When In2PdBr4Cl2 (space group I4/mmm) is calculated with DFT-LDA, the calculated band gap is 0.00 eV.

We ran HSE on SrIrTeO6 (space group P-31c) and found that its sizes of the largest moments within atomic spheres (Ir) is 0.49 μB and its sizes of the largest moments within atomic spheres (O) is 0.11 μB.

We ran r2SCAN+rVV10 on Tl4Te2Se5 (space group Cm) and found that its electrons per atom (filled shells, Tl 6s) is 1.9, its band centre from the valence band top (filled shells, Tl 6s) is -4.95 eV, its electrons per atom (filled shells, Tl 6p) is 1.1, its electrons per atom (filled shells, Te 5s) is 1.8, its band centre from the valence band top (filled shells, Te 5s) is -11.95 eV and its electrons per atom (filled shells, Te 5p) is 3.6.

When the thallium lanthanum cerium selenide Tl3La2CeSe6 (space group C2/m) is calculated with r2SCAN+rVV10, the net magnetic moment is 0.08 μB/atom.

When the (010) surface of BiMnSe3 (space group P21/m) (7.3 Å film) is calculated with r²SCAN, the net magnetic moment is 0.78 μB/atom.

When Tl5PS4F2 (space group Amm2) is calculated with r2SCAN+rVV10, the distance to the next valence band is 0.24 eV.

We ran r²SCAN on SrY2GeN4 (space group Cmcm) and found that its gap slope with pressure is 0.5 meV/GPa, its calculated gap slope with log volume is -0.07 eV, its calculated least direct gap slope with log volume is 0.53 eV and its hydrostatic bulk modulus is 136 GPa.

Measurements on VCr2C2 (Cmcm) find a volume of 9.27 Å³/atom (diffraction). We ran r²SCAN on the vanadium chromium carbide VCr2C2 (space group Cmcm) and found that its volume is 9.6 Å³/atom.

We ran r2SCAN+rVV10 with HSE06 band edges on NaTlO2(10-14) [R-3m] on top of Cu3PSe4(110) [Pmn21] and found that its valence offset (film less substrate) is -1.53 eV and its conduction offset (film less substrate) is -0.78 eV.

We ran r2SCAN+rVV10 on Na2H4TeO6 (space group C2/c) and found that its bulk modulus is 44 GPa.

We ran ωB97X on the cesium rubidium manganese oxide CsRb2MnO4 (space group I-42m) (at p = 0.5 GPa) and found that its calculated band gap is 8.91 eV.

We ran r²SCAN on Cs2AgC2O6 (space group C2/m) and found that its energy above hull is 0.0 meV/atom, its cohesive energy is 4.81 eV/atom and its density is 4.10 g/cm³.

We ran vdW-DF2 on the (010) surface plane of molybdenum nitride Mo2N3 (space group Cm) (4.3 Å slab) (remark: doubtful: it includes the strain energy of another functional's geometry) and found that its surface energy is 2.06 J/m2.

When AgCuAl intermetallic (space group P-6m2) is calculated with SevenNet-0 (machine-learned potential), the volume is 15.1 Å³/atom.

When Ba-site K in barium niobium oxide Ba4Nb2O9 (space group P63/m) (crystallographic site 4f, x/a = 1/3, y/b = 2/3, z/c = 0.14) is calculated with HSE, the transition level above valence band (+1/-1) is 1.10 eV and the transition level below conduction band (+1/-1) is 4.05 eV.

When GaAl4Sb5 (space group Imm2) is calculated with TASK, the calculated excess of the least direct gap over the band gap in TASK is 0.33 eV.